First-principles data

rhombohedral ordered In0.5Ga0.5O (space group R-3m, No. 166), holes; r2SCAN with spin–orbit coupling (remark: The undoped crystal's own electrons and holes change the coefficient by 10 μV/K or more up to 10¹⁹ per cm³ at 300 K, up to 10²⁰ at 600 K and up to 10²⁰ at 900 K, and the second set's often at heavier doping and lower temperature too. Those values hang on the overlap, and on giving electrons and holes the same relaxation time. r2SCAN can close a real gap. HSE06 gives these bands a gap of 0.05 eV); (PF/τ)_max (300 K) 5.2 ×10¹⁰ W/(m K² s); (PF/τ)_max (600 K) 10 ×10¹⁰ W/(m K² s); (PF/τ)_max (900 K) 15 ×10¹⁰ W/(m K² s)
orthorhombic ordered K0.5Li0.5CuBr2 (space group I222, No. 23); PBEsol; computed minimum vertical band gap 2.722 eV
tetragonal CaMg3N4Si (space group I41/a, No. 88), O substitutional on N, 16f site at (0.09, 0.42, 0.18), most favorable growth conditions for the defect; r2SCAN with HSE06 band edges; formation energy E_f of the defect with charge +1 for a Fermi level at the top of the valence band -1.59 eV; formation energy E_f of the defect with charge 0 for a Fermi level at the top of the valence band 1.78 eV; formation energy E_f of the defect with charge -1 for a Fermi level at the top of the valence band 5.40 eV
3R-zirconium(II) chloride (space group R3m, No. 160); BEEF-vdW; average volume per atom 22.9 Å^3/atom [measured: volume = 21.33 Å³/atom (diffraction)]
InF3 (space group R-3c); r²SCAN; electron DOS effective mass 0.50 m_e; effective DOS N_c (T = 300 K) 9e+18 cm⁻³; hole effective mass m_h* 5.8 m_e; hole density-of-states effective mass 11 m_e; valence-band effective DOS at 300 K 8.9e+20 cm⁻³; energy spacing of the two uppermost valence bands 0.00 eV
monoclinic C4H9Cl3Sn (space group P21/m, No. 11); r2SCAN+rVV10; electron effective mass m_e* at 5° to [10−1] 1.2 m_e; b-axis electron effective mass 1.5 m_e; electron effective mass m_e* at 19° to [101] 4.1 m_e
tetragonal AgAlSiTe4 (space group I-4, No. 82), T = 600 K; r2SCAN+rVV10; κ_L,a 1.2 W/(m·K); κ_lat (b axis) 1.2 W/(m·K); κ_L along c 1.2 W/(m·K)
hexagonal dilithium peroxide (LiO) (space group P-62m, No. 189); LAK; computed minimum vertical band gap 3.561 eV [measured: LiO (P63/mmc): optical gap = 3.0 eV (powder, 295 K, UV/Vis diffuse reflectance)]
tetragonal KLa2O5Pt (space group P4/mbm, No. 127); r²SCAN; E_hull 28 meV per atom; cohesive energy (E_coh) 5.69 eV/atom; ρ 6.92 g/cm3; ΔE_f with SOC -2.530 eV/atom
rhombohedral Al3As7Ga2Y2 (space group R3m, No. 160); PET-MAD-S 1.6 (machine-learned potential); average volume per atom 25.8 Å^3/atom
orthorhombic MgNi2Y2 (space group Immm, No. 71); r²SCAN; width of the hyperbolic region 0.00 eV; ⟨ε_2^inter⟩ (800–2500 nm) 33
CsScMnI6 (space group P312), -1.5% biaxial strain in the (0001) plane; CHGNet 0.3.0 (machine-learned potential); average volume per atom 47.5 Å^3/atom
Li8TaNb7O24 (space group R3), at 600 K; r²SCAN; lattice thermal conductivity 2.3 W/(m·K); monoisotopic lattice thermal conductivity 2.3 W/(m·K); κ_L at 100 nm grain size 2.1 W/(m·K); lattice thermal diffusivity α_L 0.63 mm²/s; ρc_v 3.61 MJ/(m³ K); heat-capacity-weighted anharmonic linewidth (% of frequency) 7.8
tetragonal Bi2O4Pt (space group P4/ncc, No. 130); r²SCAN; Bi 6s electron count per atom (filled states) 1.7; centre of gravity of the occupied Bi 6s states with respect to the Fermi energy -11.13 eV; Bi 6p electron count per atom (filled states) 1.4; centre of gravity of the occupied Bi 6p states with respect to the Fermi energy -6.02 eV; Pt 5d electron count per atom (filled states) 8.3; centre of gravity of the occupied Pt 5d states with respect to the Fermi energy -3.62 eV
ZnNi2Se3 (space group P-3m1); r²SCAN; average volume per atom 17.5 Å^3/atom
monoclinic O6P2Pd (space group C2/c, No. 15); r²SCAN; zz component of the P electric-field-gradient tensor in its principal axis system -6.44 ×10²¹ V/m²; EFG asymmetry parameter η at the P site 0.72
monoclinic Cu2Te4ThTl2 (space group C2/m, No. 12); r2SCAN+rVV10; E_hull 15 meV per atom; cohesive energy (E_coh) 3.89 eV/atom; ρ 7.90 g/cm3; ΔE_f with SOC -0.600 eV/atom
orthorhombic Ir3O20Sn7 (space group Cmmm, No. 65), temperature: 300; Boltzmann equation in r2SCAN; mean ratio of phonon line width to phonon frequency at 300 K (DFT-BTE, r2SCAN) 0.67 %; ratio of coherence conductivity κ_c to total lattice thermal conductivity κ_L at 300 K (BTE with the r2SCAN functional) 2.81 %
LiMnVF6 (space group P42nm); PBEsol+U; ν of the strongest IR band 458 cm⁻¹; integrated intensity of the strongest infrared absorption band 956 km/mol; total integrated IR intensity 2959 km/mol; ω_LO,max 604 cm⁻¹
monoclinic FeRh5 (space group C2/m, No. 12); r²SCAN; mean Bader effective charge Q_B of Fe 0.71 e; mean Bader effective charge Q_B of Rh -0.14 e
monoclinic Ba2O11V3Y (space group P21/c, No. 14); HSE06; computed band gap 5.07 eV
triclinic Br8CaCo2Tl (space group P-1, No. 2); HSE06; computed band gap 0.69 eV
K2Th(BO3)2 (space group R-3m); r2SCAN with spin–orbit coupling; r²SCAN bandgap including SOC 4.52 eV
triclinic C22H32CuF2N4O6 (space group P-1, No. 2); r2SCAN+rVV10; N 2p electron count per atom (filled states) 3.9; centre of gravity of the occupied N 2p states with respect to the top of the valence band -6.05 eV; H 1s electron count per atom (filled states) 0.6; centre of gravity of the occupied H 1s states with respect to the top of the valence band -6.57 eV; Cu 3d electron count per atom (filled states) 9.3; centre of gravity of the occupied Cu 3d states with respect to the top of the valence band -2.19 eV
(110) orthorhombic Ag2GeHgSe2Te2 surface (space group Fmm2, No. 42), 12.3 Å thick film; GAM (remark: doubtful: the cells may differ in a second way, such as a distortion that only some of them made, so their differences needn't come from the stated change); computed band gap 0.69 eV
monoclinic AcK2NpS4 (space group P2/m, No. 10); r2SCAN+rVV10; electron DOS effective mass 1.3 m_e; effective DOS N_c (T = 300 K) 3.6e+19 cm⁻³; energy offset of the next same-spin conduction band 0.06 eV; hole effective mass m_h* 3.3 m_e; hole density-of-states effective mass 3.4 m_e; valence-band effective DOS at 300 K 1.6e+20 cm⁻³
trigonal B2CaF2O3 (space group P31m, No. 157); PBEsol; compression modulus 79 GPa
wurtzite BeO (space group P63mc); r²SCAN (remark: signs depend on the cell's orientation); r33^ion 1.24 pm/V; r13^ion -0.62 pm/V; r51^ion -0.43 pm/V
cubic ordered Mg0.25Hg0.75Te (space group P-43m, No. 215), Pm substitutional on Hg, at the allowed chemical potentials that minimize its formation energy; r2SCAN+rVV10 with HSE06 band edges; formation energy E_f of the defect with charge +1 for a Fermi level at the top of the valence band 0.69 eV; formation energy E_f of the defect with charge 0 for a Fermi level at the top of the valence band 1.46 eV
tetragonal La4Ni3Sb8 (space group P-4m2, No. 115); r2SCAN+rVV10; nearest-neighbour bond length d(Ni–Sb) 2.49 Å; closest Sb–Sb contact distance 3.11 Å; nearest-neighbour bond length d(La–Ni) 3.21 Å
rhombohedral O6RuY3 (space group R-3, No. 148); r²SCAN; shear modulus μ 81.4 GPa; Young's modulus 211 GPa; ν 0.30; ρ 5.92 g/cm3; bulk modulus (K) 168 GPa; Ranganathan–Ostoja-Starzewski anisotropy index 0.23
hexagonal AuCMn2 (space group P63/mmc, No. 194), neutral vacancy on the C sublattice, 32-site supercell; r²SCAN; mean density of states in a window of roughly ±0.4 eV centred on E_F 0.409 states/eV per atom; spin polarization around the Fermi energy -44.87 %; total magnetic moment per cell 47.94 μ_B; max. atomic spin moment m_s 3.294 μ_B